Simulation summary

## SrLa2Mg3 in P4/mmm, tetragonal
r2SCAN results
compression modulus: 29 GPa

## MgCO3 in Pnma, orthorhombic
r2SCAN results
compression modulus: 112 GPa
experimental value: MgCO3 (R-3c): bulk modulus 117 GPa

## CsRb3AuBr3 in Amm2, orthorhombic
PET-OMat-S (machine-learned potential) results
compression modulus: 11 GPa

## Ca3In2P4 in Pnnm, orthorhombic
r2SCAN results
compression modulus: 55 GPa

## RbK2P in Fm-3m, cubic
LDA results
compression modulus: 20 GPa

## TaPt5 in Cmmm
r2SCAN results
compression modulus: 267 GPa

## LaCu3Ga4O12 in Im-3, cubic
r²SCAN+U results
compression modulus: 214 GPa

## C6H9N3O5S in Cc, monoclinic
r²SCAN+rVV10 results
compression modulus: 22 GPa

## Ta4Al2CN in P-31m, trigonal
PET-OMat-S (machine-learned potential) results
compression modulus: 184 GPa

## VNb in P4/nmm, tetragonal
PBEsol results
compression modulus: 185 GPa
experimental value: VNb (alloy, Im-3m): bulk modulus 153.8 GPa (from elastic constants measured by in-situ neutron diffraction)

## AgCu2GaS4 in I-42m, tetragonal
PET-OMat-S (machine-learned potential) results
compression modulus: 72 GPa

## Cu3O2 in R-3m, rhombohedral
PBEsol results
compression modulus: 55 GPa

## Ti2Ni3Zn in P-3m1, trigonal
PBEsol results
compression modulus: 176 GPa

## SmAg2Ge2 in I4/mmm, tetragonal
r2SCAN results
compression modulus: 93 GPa

## Co2(OH)3Cl in C2/m
r²SCAN+U results
compression modulus: 60 GPa

## Ti3Fe2Pt in P4/mmm
r2SCAN results
compression modulus: 205 GPa

## MnCu4Al in Cmmm, orthorhombic
r2SCAN results
compression modulus: 141 GPa

## Pt3CoGe4 in Pm, monoclinic
PET-OMat-S (machine-learned potential) results
compression modulus: 141 GPa

## Ca3RhGa3Ge2 in P-62m, hexagonal
r2SCAN results
compression modulus: 70 GPa

## BaSrSi4 in Pnma, orthorhombic
r2SCAN results
compression modulus: 31 GPa

## AlO(OH) in Cmc21
r²SCAN+rVV10 results
compression modulus: 118 GPa
experimental value: AlO(OH) (Pmn21): bulk modulus 162.9 GPa (single crystal, Brillouin scattering)

## Y3Cu2Al in P4/mmm
PBEsol results
compression modulus: 74 GPa

## AgGe2As3 in Cc, monoclinic
r2SCAN results
compression modulus: 64 GPa

## HfTaNb4N6 in P-6m2, hexagonal
PBEsol results
compression modulus: 333 GPa